Calculated properties

- SrNi4P2 (R-3m): DFT-r2SCAN electron occupation of the 3d subshell per nickel atom 8.9, occupied Ni 3d band center relative to the Fermi level -2.21 eV, electron occupation of the 3p subshell per phosphorus atom 4.1, occupied P 3p band center relative to the Fermi level -4.78 eV
- ordered Ba₀.₈Sr₀.₂O (I4/m, tetragonal), hydrogen interstitial (Hᵢ), in the growth that favours it most: r²SCAN with HSE06 band edges E_form at the VBM (q = +1) -1.27 eV, E_form at the VBM (q = -1) 4.15 eV
- Sr₃Al₂Si₂ (Immm, orthorhombic): DFT-r2SCAN EPC constant λ 0.26, share of the total EPC constant due to the three lowest-frequency phonon branches 12 %, SC transition temperature (Tc) 0.00 K, superconducting critical temperature Tc (anisotropic calculation) 0.00 K, electronic heat capacity coefficient renormalised by electron-phonon coupling 5.5 mJ/(K² mol of formula units), N(EF) for both spins 0.26 per eV per atom
- amorphous Si68Zr17Al15 oxide: r²SCAN+rVV10 (remark: a learned potential made the glass) mass density (ρ) 2.781 g/cm³, elastic modulus (E) 71.544 GPa, mean cation coordination number 4.275, bond length averaged over all bonds 1.735 Å, formation energy -3.084 eV per atom
- Ba₃Sc₂O₅F₂ (I4/mmm, tetragonal), holes: r²SCAN + SOC thermoelectric power (TEP) at 600 K with doping of 1e+18 per cubic centimetre 717 μV K⁻¹, thermoelectric power (TEP) at 600 K with doping of 1e+19 per cubic centimetre 519 μV K⁻¹, thermoelectric power (TEP) at 600 K with doping of 1e+20 per cubic centimetre 322 μV K⁻¹, thermoelectric power (TEP) at 600 K with doping of 1e+21 per cubic centimetre 140 μV K⁻¹
- BaCaRh2Ge2 (P4mm): DFT-PBEsol volume 23.1 Å³/atom
- VMnRu (I4mm, tetragonal): DFT-r2SCAN product of resistivity and electron mean free path along the least favourable axis 26.2 ×10⁻¹⁶ Ω m²
- beta-W, dilute Hf solute: DFT-r2SCAN (remark: it replaces W) solution energy E_sol (elemental solute reference) 0.21 eV, volume change 3.8 Å³ per solute atom
- beta-BaMo₂TeO₉ (001) surface, terminated by O over Te: DFT-r2SCAN surface energy σ 0.44 J/m²
- Ca₆PdSb₂ (P6̄2m, hexagonal): r²SCAN+rVV10 Vzz(Pd) 8.15 ×10²¹ V/m², ηQ(Pd) 0.00, Pd NQCC (absolute value) 130 MHz, Pd NQR frequency ν_NQR (highest line) 39.0 MHz, Vzz(Sb) -0.44 ×10²¹ V/m², ηQ(Sb) 0.00
- CaB₂S₄ (Cc, monoclinic): DFT-r2SCAN E above hull 50 meV/atom, energy of cohesion 4.76 eV per atom, calculated density 2.37 g/cm³
- LiMn₃Te₄ (Pm3̄m, cubic), double counting: fixed, bands: r2scan, kelvin: 600, wavelength: 5000: r²SCAN+DMFT at 600 K with no U on the anions and a fixed double counting band gap in the paramagnetic state (DMFT optics) 0.0 eV, DMFT reflectance at 5000 nm 75 %, DMFT absorption coefficient at 5000 nm 17.2 per μm, conductivity spectral weight from 0 to 0.5 eV in DMFT, normalised to its band-theory value 47 %, share of incident solar energy absorbed by a flat surface in DMFT 53 %, daylight transmittance of a 10 nm film of the metal from dynamical mean-field theory 39 %
- LaRh₂SnAs (P4/nmm, tetragonal): DFT-r2SCAN electron occupation of the 5d subshell per lanthanum atom 2.1, occupied La 5d band center relative to the Fermi level -2.63 eV, electron occupation of the 4f subshell per lanthanum atom 0.2, occupied La 4f band center relative to the Fermi level -1.81 eV, electron occupation of the 4d subshell per rhodium atom 8.4, occupied Rh 4d band center relative to the Fermi level -2.62 eV
- Cr₂Pd₆Au (Fmmm, orthorhombic): DFT-r2SCAN K0 164 GPa
- Zn2Sn2As3N (C2): DFT-HSE06 calculated minimum direct band gap 0.28 eV, calculated band gap with SOC 0.25 eV, calculated direct gap Eg,dir with spin-orbit coupling included 0.27 eV
- Zr3Ni4Si4 (Immm): DFT-r2SCAN magnetic moment per atom 0.00 μB per atom
- tetragonal TeO₂(110) on top of monoclinic MgGeO₃(111̄): r²SCAN+rVV10 work of separation 1.35 J/m², shortest nearest-neighbor distance across the interface 1.78 Å, interface dipole potential -1.07 eV
- Sr2YRuO6 (P21/c): DFT-r2SCAN Curie–Weiss temperature -199 K; vs experimental value: Curie-Weiss temperature -292 K
- NbWS₅ (P2₁, monoclinic): r²SCAN+rVV10 calculated density 5.36 g/cm³, E_hull (compound itself excluded from the hull) 45 meV/atom, energy of cohesion 5.27 eV per atom
- Pd3Ni2 (C2/c), spins ferromagnetic: DFT-r2SCAN volume 13.5 Å³/atom
- TiPt₃ (I4/mmm, tetragonal): PET-OMAD-S (machine-learned potential) volume 14.9 Å³/atom; vs experimental value: TiPt3 (P-3m1): volume 14.61 Å³/atom (diffraction)
- Hf₂ON₂ (I4/mmm, tetragonal): DFT-r2SCAN stiffness coefficient c11 209 GPa, stiffness coefficient c12 146 GPa, stiffness coefficient c13 132 GPa, stiffness coefficient c33 278 GPa, stiffness coefficient c44 22.5 GPa, stiffness coefficient c66 140 GPa
- BaAuIn2Ge (I4mm), neutral In-on-Au antisite, 25-atom cell, from the pure elements: DFT-r2SCAN ΔEf 0.89 eV
- Pt2Ni2Ru3Rh (I4mm): HISS calculated VBM–CBM gap 0.00 eV